DFT-r2SCAN gives Ra2AlAmO5 in P21 a μ_0M_s of 0.45 T.
r2SCAN+rVV10 gives BaUI6 in Cc a μ_0M_s of 0.062 T.
DFT-r2SCAN predicts that Co2Ni6Cu3 in R-3m has a μ_0M_s of 0.71 T and a Fermi-level spin polarization of -58 %.
DFT-r2SCAN predicts that Mg2Ni3Rh in P63/mmc has a μ_0M_s of 0.22 T and a Fermi-level spin polarization of -39 %.
DFT-r2SCAN gives Y3HfCo8 in R3m a μ_0M_s of 0.53 T and a Fermi-level spin polarization of -33 %.
r2SCAN+U predicts that Tl2InVF6 in P-1 has a μ_0M_s of 0.13 T.
DFT-r2SCAN gives Ni14IrZn in Amm2 a μ_0M_s of 0.67 T and a Fermi-level spin polarization of -68 %.
r2SCAN+U predicts that FeInCr2O8 in C2/m has a μ_0M_s of 0.23 T.
r2SCAN+U predicts that RaWF6 in C2/m has a μ_0M_s of 0.18 T.
DFT-r2SCAN gives Hf2AuAl3 in R-3m a μ_0M_s of 0.074 T and a Fermi-level spin polarization of 2 %.
DFT-r2SCAN predicts that EuAlTeO6 in P312 has a μ_0M_s of 0.63 T.
r2SCAN+rVV10 predicts that GdScBr6 in C2 has a μ_0M_s of 0.31 T.
DFT-r2SCAN gives BaAg7F12 in Im-3 a μ_0M_s of 0.11 T and a Fermi-level spin polarization of -97 %.
r2SCAN+U predicts that Li4CrVO6 in C2 has a μ_0M_s of 0.35 T.
DFT-r2SCAN predicts that SrLa2RhO6 in P21/c has a μ_0M_s of 0.080 T.
DFT-r2SCAN gives TiTa6C3S6 in C2/m a μ_0M_s of 0.069 T and a Fermi-level spin polarization of 27 %.
r2SCAN+U gives ZnMnSnF6 in P-31c a μ_0M_s of 0.45 T.
DFT-r2SCAN gives CrNi2Rh5 in I4/mmm a μ_0M_s of 0.097 T and a Fermi-level spin polarization of -46 %.
DFT-r2SCAN predicts that FePd6Ag in P4/mmm has a μ_0M_s of 0.51 T and a Fermi-level spin polarization of -56 %.
DFT-r2SCAN predicts that Ba12Sr6Ca in R-3 has a μ_0M_s of 0.005 T and a Fermi-level spin polarization of -22 %.
DFT-r2SCAN gives La3Ag3Zn in C2/m a μ_0M_s of 0.035 T and a Fermi-level spin polarization of 2 %.
DFT-r2SCAN predicts that CrMn3N in Pmn21 has a μ_0M_s of 0.051 T and a Fermi-level spin polarization of 22 %.
DFT-r2SCAN predicts that La2ZrFe9 in R-3m has a μ_0M_s of 1.23 T and a Fermi-level spin polarization of -46 %.
DFT-r2SCAN gives EuZn2Ge2 in I4/mmm a μ_0M_s of 0.83 T and a Fermi-level spin polarization of 47 %. In experiments on it, the saturation moment per atom is 1.32 μB (powder, in a saturating field, 2 K, magnetization at 5.5 T).